## RbEu<sub>2</sub>F<sub>8</sub> in C2/m
r²SCAN results
energy above hull: 1 meV/atom
cohesive energy: 4.58 eV/atom
states at Fermi level: 0.84 per eV per atom
unenhanced Sommerfeld coefficient: 21.8 mJ/(mol K²)
density: 5.45 g/cm³

## MoTeO<sub>6</sub> in R-3
a learned potential, harmonic, at constant volume, without any electrons' part, on a structure that the potential relaxed and DFT didn't results
harmonic heat capacity at 298 K by a learned potential: 144.0 J/(mol K)

## CrRu<sub>2</sub>In in R-3m
PBEsol+DMFT results
remark: not the ground state
electronic heat capacity coefficient γ: 32.168 mJ/(mol K²)

## ScAlCO in R-3m
r2SCAN, harmonic results
ratio of the lowest phonon gap's upper edge to its lower (1 if there is no gap) by r2SCAN: 1
zero-point energy by r2SCAN: 78.1 meV per atom
vibrational entropy at 298 K by r2SCAN: 58.0 J/(mol K)

## HfCuAl2 in P4/mmm
r²SCAN results
energy above hull: 62 meV/atom
cohesive energy: 4.75 eV/atom
states at Fermi level: 0.32 per eV per atom
unenhanced Sommerfeld coefficient: 3.04 mJ/(mol K²)
density: 7.76 g/cm³
formation energy with spin-orbit coupling: -0.388 eV/atom

## YCu2Al5 in Immm
r²SCAN results
energy above hull: 12 meV/atom
cohesive energy: 4.11 eV/atom
states at Fermi level: 0.27 per eV per atom
unenhanced Sommerfeld coefficient: 5.04 mJ/(mol K²)
density: 4.37 g/cm³

## Mg2AuGa8 in P4/mmm
r²SCAN results
energy above hull: 119 meV/atom
cohesive energy: 2.73 eV/atom
states at Fermi level: 0.39 per eV per atom
unenhanced Sommerfeld coefficient: 10.1 mJ/(mol K²)
density: 6.66 g/cm³
formation energy with spin-orbit coupling: -0.053 eV/atom

## Ba<sub>2</sub>Ni<sub>7</sub>F<sub>18</sub> in P-1
r2SCAN+U results
vibrational entropy (50 K): 43 J/(mol K)
vibrational entropy (100 K): 165 J/(mol K)
vibrational entropy (200 K): 429 J/(mol K)
vibrational entropy (298 K): 643 J/(mol K)
vibrational entropy (600 K): 1075 J/(mol K)
vibrational entropy (1000 K): 1409 J/(mol K)

## Ca<sub>2</sub>CuPdN<sub>2</sub> in Pmmm
r²SCAN results
energy above hull: 32 meV/atom
cohesive energy: 4.26 eV/atom
states at Fermi level: 0.33 per eV per atom
unenhanced Sommerfeld coefficient: 4.68 mJ/(mol K²)
density: 4.85 g/cm³

## K<sub>5</sub>Li<sub>2</sub>EuF<sub>10</sub> in Pnma
r²SCAN results
isochoric heat capacity (50 K): 94 J/(mol K)
isochoric heat capacity (100 K): 229 J/(mol K)
isochoric heat capacity (200 K): 351 J/(mol K)
isochoric heat capacity (298 K): 396 J/(mol K)
isochoric heat capacity (600 K): 434 J/(mol K)
isochoric heat capacity (1000 K): 443 J/(mol K)

## Sr<sub>2</sub>Mg<sub>6</sub>Au<sub>3</sub> in P-62m
r²SCAN results
energy above hull: 100 meV/atom
cohesive energy: 2.62 eV/atom
states at Fermi level: 0.49 per eV per atom
unenhanced Sommerfeld coefficient: 12.6 mJ/(mol K²)
density: 5.48 g/cm³
formation energy with spin-orbit coupling: -0.437 eV/atom

## Y<sub>7</sub>CoS<sub>5</sub> in Cmcm
r²SCAN results
energy above hull: 5 meV/atom
cohesive energy: 5.48 eV/atom
states at Fermi level: 0.40 per eV per atom
unenhanced Sommerfeld coefficient: 12.2 mJ/(mol K²)
density: 4.79 g/cm³

## forsterite (Mg2SiO4) in Pnma
r2SCAN, harmonic results
ratio of the lowest phonon gap's upper edge to its lower (1 if there is no gap) by r2SCAN: 1.27
zero-point energy by r2SCAN: 87.2 meV per atom
vibrational entropy at 298 K by r2SCAN: 93.1 J/(mol K)
expt.: standard entropy = 95.13 J/(mol K) (298.15 K, evaluated table of thermochemical data)

## CoNi in P-3m1
r²SCAN results
energy above hull: 22 meV/atom
cohesive energy: 4.69 eV/atom
states at Fermi level: 0.72 per eV per atom
unenhanced Sommerfeld coefficient: 3.38 mJ/(mol K²)
density: 9.21 g/cm³

## rock-salt zinc monoxide (ZnO)
GGA-PBEsol results
mean linear thermal expansion coefficient at 300 K: 13.81 10⁻⁶/K
mean Grüneisen parameter at 300 K: 2.121
heat capacity at constant pressure at 300 K: 44.24 J/(mol K)
entropy at 298.15 K: 48.28 J/(mol K)
expt.: ZnO (Fm-3m): linear thermal expansion coefficient = 15.9 10⁻⁶/K (nanostructure, 298 K, X-ray powder diffraction); ZnO (hexagonal, P63mc): heat capacity = 40.2 J/(mol K) (single crystal); ZnO (wurtzite, P63mc): Grüneisen parameter = 0.806 (single crystal, 293 K, ultrasonic pulse); ZnO (zincite, P63mc): standard entropy = 43.64 J/(mol K) (298 K)

## CuAuAl2Te4 in I-42m, element: Cu
r2SCAN+rVV10, harmonic results
ratio of the lowest phonon gap's upper edge to its lower (1 if there is no gap) by r2SCAN: 1.09
zero-point energy by r2SCAN: 27.8 meV per atom
vibrational entropy at 298 K by r2SCAN: 321.6 J/(mol K)
mean frequency of Cu's vibrations by r2SCAN: 130 cm⁻¹
mean force constant of Cu by r2SCAN: 74 N/m
root-mean-square displacement of Cu along one axis at 0 K by r2SCAN: 0.0524 Å